| compound | symmetry | system | method | remark | result | experimental value |
|---|---|---|---|---|---|---|
| FeScTeO6 | P42nm | at 600 kelvin | r²SCAN+U | - | phonon frequency below which 50% of the heat is carried for a grain size of 100 nm 104 cm^-1; phonon frequency below which 90% of the heat is carried for a grain size of 100 nm 261 cm^-1 | - |
| Cr2(PO4)(P2O7) | C2/c | neutral P-site vacancy (VP), Wyckoff position 4e at (0, 0.04, 0.25), P-rich limit | r²SCAN+U | - | formation energy 10.00 eV | - |
| InAlGe2Se2 | R3m | - | r²SCAN+rVV10 | - | ΔHf -0.50 eV/atom | - |
| PaOsPO | P4/nmm | - | DFT-r2SCAN | - | Pa 6d PDOS per atom integrated over occupied states 2.0; barycentre of the filled part of the Pa 6d band referenced to the valence band edge Ev -4.71 eV; Pa 5f PDOS per atom integrated over occupied states 1.7; barycentre of the filled part of the Pa 5f band referenced to the valence band edge Ev -2.21 eV; Os 5d PDOS per atom integrated over occupied states 6.8; barycentre of the filled part of the Os 5d band referenced to the valence band edge Ev -3.59 eV | - |
| LiBeN | P21/c | electron carriers | HSE06+SOC | - | thermoelectric power (TEP) at 300 K with doping of 1e+18 per cubic centimetre -426 uV/K; thermoelectric power (TEP) at 300 K with doping of 1e+19 per cubic centimetre -233 uV/K; thermoelectric power (TEP) at 300 K with doping of 1e+20 per cubic centimetre -79 uV/K | - |
| Tl4I3F | Immm | - | r²SCAN+rVV10 | - | E_hull 61 meV atom⁻¹; atomization energy per atom 2.79 eV/atom; ρ_calc 6.69 g/cc; formation enthalpy with spin-orbit coupling -0.869 eV/atom | - |
| PbZn3Se2Te2 | Pmm2 | - | WC | doubtful | hole effective mass mh* harmonically averaged over directions 0.277 m0 | - |
| RhCu5 | C2/m | - | DFT-r2SCAN | - | mean imaginary part of the interband dielectric function from 800 to 2500 nm 42 | - |
| MoC6 | R-3m | ISPIN = 1 | DFT-r2SCAN | - | mean atomic volume 7.9 Å^3/atom | - |
| orthorhombic Pd2B(010)/cubic OsSi(100) stack | - | - | r²SCAN+rVV10 | this method failed a lab check: work of separation | work of separation per unit area 3.50 J m⁻² | - |
| palladium ditelluride | P-3m1 | - | HSEsol | - | mean atomic volume 23.5 Å^3/atom | volume = 23.90 Å³/atom (113 K, diffraction) |
| CaLaPd2Pt6B2 | P6/mmm | - | DFT-r2SCAN | - | Ca 3d partial density of states at the Fermi level per eV per Ca atom 0.17; La 5d partial density of states at the Fermi level per eV per La atom 0.27; La 4f partial density of states at the Fermi level per eV per La atom 0.029; Pd 4d partial density of states at the Fermi level per eV per Pd atom 0.32; Pt 5d partial density of states at the Fermi level per eV per Pt atom 0.21; B 2p partial density of states at the Fermi level per eV per B atom 0.20 | - |
| CaNpRh5P2 | P4/mmm | - | DFT-r2SCAN | - | theoretical energy band gap 0.00 eV | - |
| gamma-Ca2SiO4 | Pnma | neutral O vacancy | DFT-r2SCAN | - | total magnetic moment change ΔM upon vacancy formation 0.00 μB | - |
| K2Cu2GeBr6 | C2/m | - | DFT-HSE06 | - | theoretical energy band gap 2.52 eV | - |
| RbZn2(HPO4)(PO4) | P-1 | native O interstitial (O_{i}), at the defect's most favorable μ limit | r²SCAN with HSE06 band edges | - | defect formation energy with EF halfway between the VBM and CBM 2.44 eV | - |
| cubic CdSe(110)/orthorhombic K2Se3(100) | - | - | r²SCAN+rVV10 with HSE06 band edges | - | hole barrier from CdSe into K2Se3 0.10 eV; electron barrier from K2Se3 into CdSe 0.01 eV | - |
| Hf2ZrRu5B2 | P4/mbm | - | DFT-r2SCAN | - | B 2p PDOS per atom integrated over occupied states 2.4; EF-referenced center of mass of the occupied B 2p partial DOS -4.05 eV | - |
| CeAgBr6 | P-1 | - | DFT-HSE06 | - | highest Ag on-site moment magnitude within atom-centered spheres 0.27 μB; highest Br on-site moment magnitude within atom-centered spheres 0.12 μB | - |
| Zr2Nb4Au3C3 | C2/c | - | DFT-r2SCAN | - | total DOS at the Fermi energy calculated with SOC 0.55 per eV per atom | - |
| AgGeSbO5 | C2/c | - | DFT-HSE06 | - | theoretical minimum vertical gap between the valence and conduction bands 2.18 eV; theoretical band gap with SOC 2.05 eV; theoretical direct band gap with SOC 2.12 eV | - |
| Pb5S2SeTe2 | I4mm | - | PET-MAD-S 1.6 (machine-learned potential) | without LO-TO splitting | highest phonon wavenumber at q = 0 (without LO–TO splitting) 216 cm^-1 | - |
| CdSnSeTe | - | ultrathin sheet, biaxial in-plane strain ε = +1% | PET-OMat-S (machine-learned potential) | - | frequency of the lowest Γ-point optical mode (negative values denote imaginary frequencies) 23.45 cm^-1 | - |
| thorium diarsenide | Pnma | holes in the valence band | HSE06+SOC | - | highest power factor normalised by the relaxation time at 300 K 7.6 ×10¹⁰ W/(m K² s); highest power factor normalised by the relaxation time at 600 K 18 ×10¹⁰ W/(m K² s); highest power factor normalised by the relaxation time at 900 K 26 ×10¹⁰ W/(m K² s) | - |
| MgZrZn10 | Pmmm | - | DFT-r2SCAN | - | electric field gradient Vzz at Mg 1.10 ×10²¹ V/m²; electric field gradient asymmetry η at the magnesium nucleus 0.21; Mg quadrupolar coupling constant CQ (absolute value) 5.32 MHz; highest ν_NQR(Mg) 1.58 MHz; electric field gradient Vzz at Zr 3.19 ×10²¹ V/m²; electric field gradient asymmetry η at the zirconium nucleus 0.35 | - |
| L10 VRh (001) | - | terminated by a half layer of Rh over V | DFT-r2SCAN | - | E_vac − EF 4.20 eV | - |
| Sr2Pt3AuSb4 | P-4m2 | - | DFT-r2SCAN | - | interband ε2 at 3 eV 9.3; interband ε2 at 5 eV 7.5 | - |
| CaBi2O4 | C2/m | native Bi interstitial (Bi_{i}) | DD-RSH-CAM | further charges may be stable | (+3/−1) level relative to the valence band maximum 3.27 eV; (+3/−1) level's depth below the conduction band minimum 0.53 eV; (−1/−2) level relative to the valence band maximum 3.29 eV; (−1/−2) level's depth below the conduction band minimum 0.51 eV; (−2/−3) level relative to the valence band maximum 3.38 eV; (−2/−3) level's depth below the conduction band minimum 0.41 eV | - |
| Sc8Se3S4 | C2/m | - | HSEsol | - | electronic DOS in a window of about ±0.4 eV centered on the Fermi energy 0.369 states/eV per atom | - |
| Sr2InNpO6 | P21/c | - | r²SCAN+U | - | theoretical minimum vertical gap between the valence and conduction bands 1.78 eV; theoretical band gap with SOC 1.40 eV | - |
| Mn2In2O7 | Fd-3m | - | r²SCAN+U | - | bulk modulus B 219 GPa | bulk modulus = 240 GPa (powder, high-pressure X-ray diffraction) |
| NaAcF4 | P4/mmm | - | DFT-r2SCAN | - | me* in the ab plane 0.50 m0; me*[001] 0.60 m0 | - |